First-principles data

Formula, Space group, System, Method, Remark, Result, lab value
Mo, -, +1.5% shear strain between [001] and [110], WC, doubtful, energy relative to the unstrained cell 1.292 meV/atom, -
MgSbSe₂I, No. 12, -, HSE06, -, calculated least direct gap 1.97 eV, -
IrBr₃, No. 12, -, derived from perturbation theory for the dielectric response (r2SCAN), -, difference between the two largest principal indices 0.001, -
PdIn, Pm-3m, -, PBEsol, -, calculated band gap 0.00 eV, "band gap 0 eV (B2, a metal, no gap)"
NaTlB₂S₆, No. 2, -, r2SCAN+rVV10, -, volume 20.5 Å³ per atom, -
BAlP2, P3m1, -, LDA, doubtful: the gap is so narrow that the bands may be inverted, hole mass (harmonic mean over directions) 0.413 m_e, -
BaHgZn, No. 62, -, r2SCAN, -, density 7.87 g/cm³; energy above competing phases 60 meV/atom; cohesive energy 1.72 eV/atom; states at Fermi level 0.46 per eV per atom, -
NbSe₂Cl₂, No. 2, -, r2SCAN+rVV10, -, mean electron effective mass 1.52 electron masses, -
In₂AlAsSb₂, No. 8, -, PBE, -, formation energy -0.16 eV per atom, -
Cs₄BaSb₂, No. 160, -, HSE06, -, calculated band gap 1.15 eV, -
RhIr2Te3Cl3, C2/m, -, r2SCAN+D4, -, density 7.36 g/cm³; energy above competing phases 47 meV/atom, -
BaPt3Au2, P6/mmm, -, r2SCAN, -, net magnetic moment 0.00 μB per atom, -
Gd₃Zn₁₁, No. 71, -, PBE, -, formation energy -0.34 eV per atom, -
Co₉P, No. 83, -, PBE, -, net magnetic moment 1.33 μB per atom, -
ThPtSn, P63mc, -, r2SCAN, -, density 12.33 g/cm³; cohesive energy 6.04 eV/atom; states at Fermi level 0.099 per eV per atom, -
ReGaSi, No. 63, -, r2SCAN+rVV10, -, formation energy -0.30 eV per atom, -
Ta₂O₅, No. 47, -, r2SCAN, -, volume 13.0 Å³ per atom, volume 12.73 Å³/atom (diffraction)
Ge₄S₃Cl₂, No. 164, -, rev-vdW-DF2, -, net magnetic moment 0.00 μB per atom, -
WMoC, P21212, -, PET-MAD-S 1.6 (machine-learned potential), -, shear modulus (Hill average) 112.2 GPa; Young's modulus (Hill average) 298.6 GPa; Poisson's ratio (Hill average) 0.331; longitudinal speed of sound in a polycrystal 5.844 km/s; transverse speed of sound in a polycrystal 2.940 km/s; elastic Debye temperature 423.6 K, -
NiAsP, No. 31, -, PBE, -, density 5.96 g/cm³; energy above competing phases 19 meV/atom; cohesive energy 4.05 eV/atom; states at Fermi level 0.39 per eV per atom, -
ScGeS₃, No. 148, -, rev-vdW-DF2, -, "strongest Raman line above 50 cm⁻¹ 285 cm⁻¹; highest vibration at Γ, without the longitudinal shift 364 cm⁻¹", -
Na₂MgGeO₄, No. 7, -, PBE, -, formation energy -2.02 eV per atom, -
(C₂H₈N)₂(Br₂)Br₂, No. 12, -, r2SCAN+rVV10, without LO-TO splitting, highest zone-center phonon frequency 3155 cm⁻¹, -
C15 CaPt₂, No. 227, -, r2SCAN, -, volume 18.7 Å³ per atom, -
LiSbSe2, R-3m, -, r2SCAN+rVV10, -, density 5.22 g/cm³; energy above competing phases 12 meV/atom; cohesive energy 3.16 eV/atom, -
Ruddlesden-Popper Ba₂SnO₄, No. 139, +0.8% uniaxial strain along [001], PET-OMat-S (machine-learned potential), -, volume 17.2 Å³ per atom, unstrained Ba2SnO4 (I4/mmm): volume 16.17 Å³/atom (diffraction)
Ni3AlH, Pm-3m, -, r2SCAN, -, density 7.41 g/cm³; cohesive energy 4.38 eV/atom; states at Fermi level 0.19 per eV per atom, -
hexagonal NiSe, P63/mmc, -, PBEsol, -, resistivity from phonons at 300 K (in the basal plane) 31.05 μΩ cm; resistivity from phonons at 300 K (along c) 19.10 μΩ cm; electron-phonon coupling constant λ 0.767; electrons' mean free path at 300 K 4.184 nm, -
Cs₂GeRnF₆, No. 139, -, r2SCAN+rVV10, -, density 5.07 g/cm³; energy above competing phases 39 meV/atom; cohesive energy 3.83 eV/atom, -
Cs₂Au₂SnS₄, No. 70, -, PBE, -, density 5.03 g/cm³; energy above competing phases -22 meV/atom; cohesive energy 3.28 eV/atom, -
In₂AlN₃, No. 164, -1.2% uniaxial strain along [0001], GLLB-SC, -, mean electron effective mass 0.17 electron masses, -
CaNiH₃, No. 221, -, r2SCAN, -, resistivity at 300 K 2.6 μΩ cm, -